First-principles data

We ran r²SCAN on Ag3O [R-3c] and found that its calculated density is 8.93 g/cm3, its atomization energy per atom is 2.84 eV per atom and its Fermi-level density of states is 0.43 per eV per atom.

We ran r²SCAN, from the Fermi surface on orthorhombic Ca2Pd2Be intermetallic [Immm, No. 71] and found that its direction-averaged plasma frequency is 5.09 eV.

We ran r²SCAN on trigonal tantalum boride Ta2B [P-3m1, No. 164] and found that its formation enthalpy is -0.43 eV per atom.

When tetragonal tantalum nitride Ta4N5 [I4/m, No. 87] is calculated with r²SCAN, the calculated density is 13.12 g/cm3, the energy above the convex hull of competing phases is 50 meV per atom, the atomization energy per atom is 7.43 eV per atom and the Fermi-level density of states is 0.16 per eV per atom.

We ran r²SCAN on orthorhombic Li4SmPb2 intermetallic [Imma, No. 74] (remark: 4f moments left out) and found that its magnetization M is 0.00 Bohr magnetons per atom.

When orthorhombic chromium manganese boride CrMnB8 [P21212, No. 18] is calculated with PBE, the calculated VBM–CBM gap is 0.00 eV.

When TlSe-type TlS is calculated with HSEsol, the calculated Eg^dir is 1.33 eV, the calculated energy gap including spin-orbit interaction is 1.10 eV, the calculated density is 7.70 g/cm3 and the energy above the convex hull of competing phases is 8 meV per atom. In the lab, TlS (I4/mcm) shows a band gap of 0.94 eV (thermal gap from electrical transport) and a density of 7.62 g/cm³ (tetragonal). In the lab, TlS (TlS II, α-NaFeO2 type, R-3m) shows an optical gap of 1.0 eV (298 K, high-pressure phase retained at ambient pressure, uncertainty 0.1 eV, optical absorption).

We ran r²SCAN on tetragonal sodium telluride NaTe [I4/mcm, No. 140] and found that its calculated density is 4.27 g/cm3, its atomization energy per atom is 2.50 eV per atom and its Fermi-level density of states is 0.26 per eV per atom.

When tetragonal TmB2C2 [P4/mbm, No. 127] is calculated with PBE, the calculated density is 7.21 g/cm3, the energy above the convex hull of competing phases is 8 meV per atom and the Fermi-level density of states is 0.17 per eV per atom.

When Ga3AsP2 [I-4m2] is calculated with r²SCAN, the magnetization M is 0.00 Bohr magnetons per atom.

When tetragonal cesium silver niobium sulfide CsAg2NbS4 [I-42m, No. 121] is calculated with r²SCAN+rVV10, the magnetization M is 0.00 Bohr magnetons per atom.

When monoclinic SnPO3 [P21/c, No. 14] is calculated with r²SCAN, the formation enthalpy is -1.88 eV per atom.

When trigonal ordered Cd0.5Zn0.5Se [P3m1, No. 156] is calculated with r²SCAN+rVV10, the magnetization M is 0.00 Bohr magnetons per atom.

When 211 MAX phase AlTi2C is calculated with PET-MAD-S 1.6 (machine-learned potential), the cell volume per atom is 13.9 A^3/atom.

When BaAlSiH [P3m1] is calculated with r²SCAN, the calculated VBM–CBM gap is 0.97 eV.

When triclinic cerium uranium oxide CeU2O6 [P-1, No. 2] is calculated with PET-OMat, harmonic, on a structure that the potential relaxed and DFT didn't, the frequency of the softest zone-centre optic mode with a machine-learning interatomic potential (negative when imaginary) is 83 cm-1, the highest zone-centre mode wavenumber from an ML force field neglecting LO/TO splitting is 483 cm-1, the minimum phonon frequency over cell-doubling q-points with a machine-learned interatomic potential (negative values denote imaginary frequencies) is 50 cm-1, the imaginary soft-mode frequency from an ML potential (most negative value, 0 if none) is 0 cm-1, the upper limit of the phonon spectrum predicted by an ML potential is 496 cm-1 and the ⟨ωph⟩ (ML potential) is 278 cm-1.

When cubic ordered Hf0.25Ti0.75Os [Im-3m, No. 229] is calculated with r²SCAN, the ρph(300 K) along the best-conducting direction (r2SCAN) is 4.76 μΩ-cm, the resistivity ratio of the least conductive to the most conductive direction at the r2SCAN level is 1, the ρph(77 K) from Ziman's formula with r2SCAN is 0.51 μΩ-cm, the r2SCAN relative temperature coefficient of the electron-phonon resistivity, d(ln ρ)/dT, at room temperature is 0.39 % per K, the τ_Drude (300 K, r2SCAN) is 62.8 fs and the plasma energy ħω_p (r2SCAN) is 4.04 eV.

We ran the Bethe-Salpeter equation (on r²SCAN's bands) on monoclinic SrAlHF6 [C2, No. 5] (gap: G0W0) and found that its BSE binding energy of the lowest singlet exciton is 1.349 eV, its splitting between the lowest singlet and the lowest bright exciton is 0.000 meV, its splitting between the lowest singlet and the first non-dark singlet is 0.000 meV, its total oscillator strength per unit volume of the lowest-energy bright exciton is 0.46 per nm³, its lowest bright exciton oscillator strength for optimally polarised light is 1.4 per nm³ and its ΔEST is 108.4 meV.

When Nb2CAs MAX phase [P63/mmc] is calculated with r²SCAN, the rms electron velocity at the Fermi level is 6.71 10⁵ m/s.

When orthorhombic cesium sodium iridium oxide Cs4Na2Ir2O9 [Fmmm, No. 69] is calculated with r²SCAN, the max. atomic moment is 0.85 Bohr magnetons, the net magnetization is 0.03 T, the unsigned degree of spin polarisation at EF is 0.0 % and the E(lowest non-FM order) − E(FM) is -6 meV per magnetic atom.

When orthorhombic lithium tantalum niobium oxide Li2TaNbO6 [Amm2, No. 38] is calculated with revPBE, the formation enthalpy is -2.47 eV per atom.

When the (11-20) face of wurtzite AlSb [P63mc, No. 186] (6.5-Å-thick slab) is calculated with WC, the calculated direct gap Eg,dir is 0.868 eV. Experiment gives AlSb (F-43m) a smallest direct gap of 2.22 eV (single crystal, 300 K, p-type, electroreflectance).

We ran r²SCAN+rVV10 on orthorhombic VNa2O2N [Pna21, No. 33] and found that its calculated density is 2.82 g/cm3, its energy above the convex hull of competing phases is 14 meV per atom and its atomization energy per atom is 4.83 eV per atom.

We ran HSE06 on triclinic Mo2CuGdK2O10 [P-1, No. 2] and found that its calculated Eg^dir is 3.36 eV and its calculated density is 4.33 g/cm3.

We ran DD-r²SCANH with spin-orbit coupling on tetragonal Cu2BaS2 and found that its calculated VBM–CBM gap is 1.56 eV. In the lab, Cu2BaS2 (α, Pnma) shows a band gap of 2.3 eV.

We ran PBE on trigonal Ga4P2AsSb [P3m1, No. 156] and found that its bulk modulus K is 61 GPa.

We ran r²SCAN+rVV10 on orthorhombic actinium bismuth iron oxide AcBiFe2O6 [Pmc21, No. 26] and found that its formation enthalpy is -2.19 eV per atom.

When chalcopyrite BeGeAs2 is calculated with r²SCANh, the magnetization M is 0.00 Bohr magnetons per atom.

When tetragonal tin tungsten oxide SnWO4 [I41/a, No. 88] is calculated with the Bethe-Salpeter equation (on r²SCAN's bands), the BSE binding energy of the lowest singlet exciton is 0.397 eV, the splitting between the lowest singlet and the lowest bright exciton is 0.000 meV and the total oscillator strength per unit volume of the lowest-energy bright exciton is 4.64 per nm³.

We ran revPBE on trigonal TiSiC2 [P3m1, No. 156] and found that its hole effective mass (harmonic mean over directions) is 0.380 m₀.

When tetragonal calcium copper silicide CaCu2Si2 [I4/mmm, No. 139] is calculated with r²SCAN, the ρph(300 K) along the best-conducting direction (r2SCAN) is 6.87 μΩ-cm, the resistivity ratio of the least conductive to the most conductive direction at the r2SCAN level is 1.41, the ρph(77 K) from Ziman's formula with r2SCAN is 1.03 μΩ-cm, the r2SCAN relative temperature coefficient of the electron-phonon resistivity, d(ln ρ)/dT, at room temperature is 0.39 % per K, the Drude relaxation time at room temperature is 16.2 fs and the plasma energy ħω_p (r2SCAN) is 5.95 eV.

We ran r²SCAN on hexagonal K2SiF6 [P63mc, No. 186] and found that its ε∞ is 1.91, its lowest optical phonon frequency ω_opt(Γ) is 60 cm-1, its maximum zone-center phonon frequency with LO-TO splitting is 802 cm-1 and its average frequency of the IR-active modes is 132 cm-1.